Within r2SCAN+U, monoclinic Li4ScUO6 (C2) is found to have a me* of 13.00 mₑ.
Rb2BaCdP2 (Pmc21) was studied in r2SCAN+rVV10, where its me* equals 0.20 mₑ.
orthorhombic Pr2US5 (Pnma) was studied in DFT (r2SCAN), where its me* equals 0.80 mₑ.
Within TASK, tetragonal magnesium tungstate (I41/a) is found to have a me* of 1.95 mₑ.
Within DFT (r2SCAN), monoclinic Sr2Ag2Se3 (C2/m) is found to have a me* of 0.18 mₑ.
Zn3SeTe2 (C222) (+0.75% biaxial strain in the (001) plane) was studied in hybrid DFT (HSE06), where its me* equals 0.09 mₑ.
monoclinic Na2AgPaS4 (P2/m) was studied in DFT (r2SCAN), where its me* equals 8.50 mₑ.
NaLi2CeSb2 (P-3m1) was studied in DFT (r2SCAN), where its me* equals 0.84 mₑ.
monoclinic Rb2BaHg2S4 (C2/m) was studied in r2SCAN+rVV10, where its me* equals 0.30 mₑ.
trigonal LiCdGaF6 (P-31c) was studied in DFT (r2SCAN), where its me* equals 0.54 mₑ.
tetragonal Fr2NiH4 (I4/mmm) (at p = 1.5 GPa) was studied in hybrid DFT (HSE06), where its me* equals 0.49 mₑ.
Within DFT (r2SCAN), rhombohedral Na2SrPbCl6 (R3) is found to have a me* of 1.26 mₑ.
Within DFT (r2SCAN), trigonal BaSr2Mg6N6 (P-31m) is found to have a me* of 0.53 mₑ.
Within rMS-RPBEl, rhombohedral Li2TiTeO6 (R3) (remark: doubtful) is found to have a me* of 1.19 mₑ.
Within DFT (r2SCAN), tetragonal Na2TlPO4 (I-42m) is found to have a me* of 0.67 mₑ.
Rb4TiO4 (P-1) was studied in DFT (r2SCAN), where its me* equals 0.56 mₑ.
Within DFT (r2SCAN), orthorhombic Rb3MoH7 (Fmm2) is found to have a me* of 2.10 mₑ.
Within DFT (r2SCAN), LiIrF6 (R-3) is found to have a me* of 34.00 mₑ.
Within r2SCAN+U, orthorhombic CaYFe2O6 (Pmn21) is found to have a me* of 0.89 mₑ.
In2AlAs3 (Imm2) was studied in DFT (r2SCAN), where its me* equals 0.06 mₑ.
Within DFT (r2SCAN), Ruddlesden–Popper SrDy2Al2O7 is found to have a me* of 0.59 mₑ.
Within r2SCAN+rVV10, Cs2K5O2Br3 (I4/mmm) is found to have a me* of 0.40 mₑ.
Measurements on CdSe (F-43m) find an electron mass of 0.119 m_e (film, doped, 10.5 nm, 4.2 K, cyclotron resonance). sphalerite-type cadmium selenide (+0.75% strain applied along the [111] axis) was studied in GLLB-SC, where its me* equals 0.09 mₑ.
rhombohedral silver phosphate (R3c) was studied in DFT (r2SCAN), where its me* equals 0.55 mₑ.